At the HSE06 level, La2ZnPtO6 (space group P21/c, monoclinic) shows a calculated lowest direct bandgap of 3.35 eV.

At the RPBE level, cubic rubidium manganese fluoride shows a calculated lowest direct bandgap of 3.29 eV.

At the r2SCAN+rVV10 level, SbAsTe2Se (space group R3m, rhombohedral) shows a calculated lowest direct bandgap of 0.57 eV.

At the HSE06 level, ordered Ba0.75Sr0.25Si2O2N2 (space group P1, triclinic) shows a calculated lowest direct bandgap of 5.60 eV, a calculated electronic band gap E_g with SOC included of 5.60 eV, a calculated density of 4.21 g/cc and an energy relative to competing phases of -2 meV per atom.

At the HSE06 level, BaP3NO11 (space group P21/c) shows a calculated lowest direct bandgap of 5.01 eV and a calculated electronic band gap E_g with SOC included of 5.00 eV.

According to HSE06, Na3CrPu2Se6 (space group C2/m, monoclinic) has a calculated lowest direct bandgap of 1.33 eV.

According to HSE06, Be8Hg2Po7Te3 (space group P1, triclinic) has a calculated lowest direct bandgap of 1.98 eV and a calculated electronic band gap E_g with SOC included of 1.28 eV.

According to r2SCAN+rVV10, alpha-bismuth telluride has a calculated lowest direct bandgap of 0.70 eV and a calculated electronic band gap E_g with SOC included of 0.07 eV. In the lab, it shows a smallest direct gap of 0.18 eV and a band gap of 0.15 eV (300 K, optical absorption edge).

According to HSE06, CuZrI6 (space group C2) has a calculated lowest direct bandgap of 1.05 eV.

At the HSE06 level, TlNiAsO4 (space group R-3) shows a calculated lowest direct bandgap of 4.49 eV.

According to HSE06, Cu3Fe2(SeO3)6 (space group P21/c) has a calculated lowest direct bandgap of 3.41 eV.

At the r2SCAN+rVV10 level, rock salt lead selenide (space group Fm-3m, cubic) shows a calculated lowest direct bandgap of 0.56 eV and a calculated electronic band gap E_g with SOC included of 0.00 eV. Experimentally, it has a smallest direct gap of 0.29 eV (rocksalt, 300 K, direct) and a band gap of 0.27 eV (approximate).

At the HSE06 level, ZnGe2F6 (space group C2/c, monoclinic) shows a calculated lowest direct bandgap of 5.50 eV and a calculated electronic band gap E_g with SOC included of 5.50 eV.

At the HSE06 level, C14H15N3O4S (space group P-1, triclinic) shows a calculated lowest direct bandgap of 2.79 eV and a calculated electronic band gap E_g with SOC included of 2.79 eV.

At the HSE06 level, scheelite-type NaNdMo2O8 (remark: 4f levels left out) shows a calculated lowest direct bandgap of 4.90 eV.

At the r2SCAN+rVV10 level, BaSmCuTeSe2 (space group Cmcm, orthorhombic) (remark: 4f levels left out) shows a calculated lowest direct bandgap of 1.10 eV, a calculated electronic band gap E_g with SOC included of 0.85 eV and a calculated direct band gap with SOC of 0.99 eV.

According to r2SCAN+rVV10, Ba2LaMnTe5 (space group Cmc21, orthorhombic) has a calculated lowest direct bandgap of 0.41 eV and a calculated electronic band gap E_g with SOC included of 0.35 eV.

At the HSE06 level, Rb2Ga4O7 (space group P-31m, trigonal) shows a calculated lowest direct bandgap of 4.74 eV and a calculated electronic band gap E_g with SOC included of 4.73 eV.

At the HSEsol level, copper zinc silicon sulfide (space group Pmn21, orthorhombic) shows a calculated lowest direct bandgap of 2.68 eV. In the lab, it shows a smallest direct gap of 3.39 eV (wurtz-stannite, single crystal, E perpendicular to c, extrapolated to 0 K, piezoreflectance).

According to r2SCAN+rVV10, Sr2ZnHfSe5 (space group Cmc21, orthorhombic) has a calculated lowest direct bandgap of 1.01 eV and a calculated electronic band gap E_g with SOC included of 0.86 eV.

At the r2SCAN+rVV10 level, tungsten sulfoselenide (space group P-3m1, trigonal) shows a calculated lowest direct bandgap of 1.77 eV and a calculated electronic band gap E_g with SOC included of 0.93 eV. When WSeS (P3m1) is measured, the optical gap is 1.89 eV (film, 1 layer, 4 K, reflectance contrast and photoluminescence). When WSeS (alloy, P63/mmc) is measured, the optical gap is 1.77 eV (1 layer, micro-photoluminescence peak).

At the HSE06 level, AgInSnSe4 (space group I-4, tetragonal) shows a calculated lowest direct bandgap of 1.56 eV and a calculated electronic band gap E_g with SOC included of 1.44 eV. Measurements on AgInSnSe4 (tetragonal) find a band gap of 0.94 eV.

At the HSE06+D3 level, RuSeS (space group P213, cubic) shows a calculated lowest direct bandgap of 1.96 eV, a calculated electronic band gap E_g with SOC included of 1.54 eV, a calculated density of 7.59 g/cc and an energy relative to competing phases of 19 meV per atom.

At the HSE06 level, C14H12CoN4O5 (space group C2/m, monoclinic) shows a calculated lowest direct bandgap of 2.12 eV.